At the a fit to the RPA's screening (on r2SCAN's bands) level, BaCd2P2 (P-3m1) shows an inverse range of the screening of 1.24 Å⁻¹.
At the rSCAN level, tetragonal YGaN2 (P-4m2, #115) (keeping the InGaN2 lattice) shows a calculated smallest direct gap of 2.359 eV.
At the GGA-PBEsol level, D022 tantalum trialuminide (-3.6% biaxial strain parallel to (110), zero out-of-plane strain) (remark: doubtful) shows a phonon-limited resistivity at 300 K of 19.2 μΩ cm. In experiments on unstrained TaAl3 (I4/mmm), the resistivity is 141.9 μΩ cm.
At the GFN1-xTB (tight binding) level, zinc blende Si0.5Ge0.5 (-1.5% equibiaxial strain in (001)) shows a volume of 22.8 Å³/atom.
According to HSE, tetragonal gallium arsenate (I4_1md, #109) has a calculated band gap of 2.53 eV.
According to GW (G0W0 from LDA), 2H-SnS2 (P-3m1) (-1.5% biaxial strain in the (0001) plane) has a calculated band gap of 2.18 eV. Experiment gives SnS2 (P-3m1) a band gap of 2.1 eV (n-type).
According to GGA-PBE, body-centered cubic tungsten has a bulk modulus of 306 GPa. Measurements on it find a bulk modulus of 310 GPa (soft).
According to HSE06@PBE, the (110) surface plane of orthorhombic tridymite (silica) (C222_1, #20) (13.1 Å thin film) has a calculated smallest direct gap of 3.947 eV. In experiments on bulk SiO2 (P42/mnm), the optical gap is 8.75 eV (single crystal, 290 K, optical absorption threshold).
At the r2SCAN+rVV10 level, Ni6GaSn (P-6m2) shows a density of 9.59 g/cm³, a cohesive energy of 4.69 eV/atom and a states at Fermi level of 0.78 per eV per atom.
At the HSE06 defect energies in mass action level, 10^18 cm⁻³ Zn-doped GaSe from growth at 900 °C and anion share 0.8 shows a log10 of the holes per cm³ of 16.21, a log10 of the compensating charge per cm³ of 16.02, a log10 of the solubility per cm³ of 18.11 and a supersaturation of -0.0448 eV.
According to r2SCAN+rVV10, tetragonal NaCuTe2 (P4/nmm, #129) has a least plasma energy over polarisations of 0.92 eV, a share of sunlight that a flat surface absorbs of 42 %, a plasmonic quality −ε1/ε2 at 633 nm of 1.94 and a reflectance at 633 nm of 63 %.
At the PBE0@PBE level, HfZr3O8 (C2/m) (-4.5% uniaxial strain along [010], other dimensions held) shows a calculated band gap of 6.33 eV.
At the r²SCAN level, monoclinic BaSc2Si3O10 (P2_1/m, #11) shows a mean linear thermal expansion at 300 K in the full quasi-harmonic approximation by r2SCAN of 5.4 10⁻⁶/K and a share of the positive part of the expansion at 300 K that modes with a negative Grüneisen parameter cancel, by r2SCAN of 1 %.
At the r²SCAN level, Re6Ni7B6 (R-3m) shows a density of 12.43 g/cm³, an energy above competing phases of 292 meV/atom and a cohesive energy of 6.04 eV/atom.
According to GGA-PBE, tetragonal ordered Hf0.5Zr0.5N (P4/mmm, #123) has a volume of 11.8 Å³/atom.
At the GGA-PBE level, orthorhombic Cs2HgTe2 (Ibam, #72) shows an energy above competing phases of -73 meV/atom.
At the r2SCAN linear response level, Cu5Fe3S6Cl2 (I-43m) (transition: Néel) shows a mean-field Néel temperature by linear response of 1216 K, a Curie-Weiss temperature by linear response of -1046 K, a magnon bandwidth by linear response of 155 meV and a magnon speed by linear response of 54.1 km/s.
According to r2SCAN+rVV10, Na2Al2O(BO3)2 (Cm) has a volume of 11.8 Å³/atom. As measured, Na2Al2O(BO3)2 (P-31c) has a volume of 11.78 Å³/atom (diffraction).
At the GGA-PBE level, anatase TiO2 (I41/amd) (at 5 GPa) shows a hole mass (harmonic mean over directions) of 1.449 m_e. In the lab, TiO2 (anatase, I41/amd) at ambient pressure shows a hole mass of 0.8 m_e.
At the r²SCAN level, AuCl (I41/amd) shows an electronic permittivity, as AMSET was given it of 5.0, an electrons' deformation potential of 2.4 eV, a peak figure of merit with electrons at 300 K for an assumed lattice of 0.22, a mobility of electrons at 300 K by AMSET along the second-best axis of 545 cm²/(V s), a share of polar phonons in the pure crystal's scattering of electrons at 300 K of 92 % and a conductivity with 10¹⁹ electrons per cm³ at 300 K by AMSET of 365 S/cm.
According to r2SCAN+rVV10, tetragonal CsMgP (P4/nmm, #129) (gap: HSE06, wavelength: 589, thickness: 500) has a calculated Kane energy of the transition across the least direct gap of 0.00 eV.
At the PET-OMat-S (machine-learned potential) level, trigonal TaTiC (P3m1, #156) (remark: doubtful: the cell is unstable against strain in DFT) shows a shear modulus (Hill average) of 83.44 GPa, a Young's modulus (Hill average) of 217.4 GPa, an elastic constant C11 of 375.2 GPa, an elastic constant C12 of 91.94 GPa, an elastic constant C13 of 89.37 GPa and an elastic constant C33 of 363.8 GPa.
At the r2SCAN+rVV10 level, triclinic uranyl molybdate (P-1, #2) shows a density of 6.19 g/cm³, an energy above competing phases of 31 meV/atom and a cohesive energy of 6.28 eV/atom.
At the PW91 level, α-titanium (P6_3/mmc, #194) shows a resistivity times mean free path, ρλ (in the basal plane) of 12.72 10⁻¹⁶ Ω m² and a resistivity times mean free path, ρλ (along c) of 9.995 10⁻¹⁶ Ω m².
According to r²SCAN, cubic CsMgScF6 (F-43m, #216) has a volume of 15.5 Å³/atom.
At the LDA level, L12 AuCu3 (Pm-3m) (at 4 GPa) (remark: doubtful) shows a mean Fermi velocity of 8.414 10⁵ m/s.
At the PET-MAD-S 1.6 (machine-learned potential) level, tetragonal Ga3P2N (I-4m2, #119) shows a volume of 16.9 Å³/atom.
At the a learned potential, which relaxed it where DFT didn't level, cubic CoCuBeSi (F-43m, #216) shows a volume, as a learned potential alone relaxes it of 10.16 Å³ per atom, a formation energy, as a learned potential alone relaxes it of -0.190 eV per atom and an energy above rivals, as a learned potential alone relaxes it of 136 meV per atom.
According to GGA-PBEsol, tetragonal CsZnPS4 (I-4, #82) has a lowest optical phonon at the zone centre (negative if imaginary) of 12.99 cm⁻¹.
At the r²SCAN level, tetragonal Sm4Mn3Sb2O6 (I4/mmm, #139) shows a volume of 17.1 Å³/atom.
According to LDA, 3C-gallium phosphide (+0.5% equibiaxial strain in (001)) has a volume of 20.0 Å³/atom. In the lab, unstrained GaP (F-43m) shows a volume of 20.24 Å³/atom (diffraction).
According to r²SCAN, Cu2MnSb (R-3m) has a formation energy of 0.15 eV/atom.